DFT results

orthorhombic RbPrCdS3 (Cmcm, No. 63) was studied in r2SCAN+rVV10, where its volume equals 28.4 Å^3/atom.

orthorhombic Ti3Nb2Fe3Ru2Sb5 (Imm2, No. 44) was studied in PBEsol, where its volume equals 17.8 Å^3/atom.

orthorhombic TiGa3Si2 (Cmc2_1, No. 36) was studied in r²SCAN, where its volume equals 16.4 Å^3/atom.

Within PBEsol, Cd4SnSiO8 (P3m1) is found to have a volume of 14.0 Å^3/atom.

Within PET-OMAD-S+D3(BJ) (machine-learned potential), rhombohedral ordered AlP0.2Sb0.8 (R3m, No. 160) (at 3 GPa) is found to have a volume of 25.2 Å^3/atom.

Within HISS+SOC, tetragonal Ir3Zn (I4/mmm, No. 139) is found to have a volume of 13.7 Å^3/atom.

orthorhombic CeNiIn4 (Cmcm, No. 63) was studied in r²SCAN, where its volume equals 22.6 Å^3/atom.

monoclinic CaY2Te4 (P2/m, No. 10) was studied in r2SCAN+rVV10, where its volume equals 34.2 Å^3/atom.

Within PET-OMat-S (machine-learned potential), orthorhombic Ta3Co (Cmcm, No. 63) is found to have a volume of 16.3 Å^3/atom.

Ruddlesden-Popper Ba4Zr3S10 (I4/mmm, No. 139) (+3% uniaxial strain along [110]) was studied in HSE06, where its volume equals 26.6 Å^3/atom.

tetragonal Tl2UF8 (I4/mmm, No. 139) was studied in r²SCAN, where its volume equals 21.4 Å^3/atom.

As measured, Nd10OSe14 (I41/acd) has a volume of 25.10 Å³/atom (293 K, diffraction). tetragonal Nd10OSe14 (I4_1/acd, No. 142) was studied in revPBE, where its volume equals 26.5 Å^3/atom.

A statistically disordered mixed crystal of (SrxCa1−x)2SiO4 (x = 0.125) (P2_1/c, No. 14) was studied in r²SCAN, where its volume equals 12.5 Å^3/atom.

orthorhombic Hf2Nb2CN2 (Imm2, No. 44) was studied in r²SCAN, where its volume equals 12.9 Å^3/atom.

NaIn2GaBr4 (P2/m) was studied in MACE-MPA-0 (machine-learned potential), where its volume equals 34.1 Å^3/atom.

When unstrained La2Ni3 (Cmce) is measured, the volume is 19.68 Å³/atom (diffraction). Within PBEsol, La2Ni3 (Cmce) (+2% uniaxial strain along [001]) is found to have a volume of 18.4 Å^3/atom.

monoclinic CaTaNbO6 (Cm, No. 8) was studied in r²SCAN, where its volume equals 13.8 Å^3/atom.

stannite Cu2ZnGeS4 (I-42m) (+3% uniaxial strain along [001]) was studied in N12, where its volume equals 18.4 Å^3/atom.

tetragonal VCoSi2 (P4/nmm, No. 129) was studied in PET-OMat-S (machine-learned potential), where its volume equals 12.4 Å^3/atom.

Li2HgSnS2Te2 (C2) was studied in HSE06, where its volume equals 27.6 Å^3/atom.

Within PBEsol, Sr2AgAuO4 (C2/m) (+1% biaxial strain in the (100) plane) is found to have a volume of 15.5 Å^3/atom.

SnSbSe3 (P-3m1) was studied in r²SCAN, where its volume equals 27.9 Å^3/atom.

Within r²SCAN, tetragonal CuHg2AlS4 (I-42m, No. 121) is found to have a volume of 21.9 Å^3/atom.

trigonal TiW3S4Se4 (P3m1, No. 156) was studied in rVV10, where its volume equals 20.2 Å^3/atom.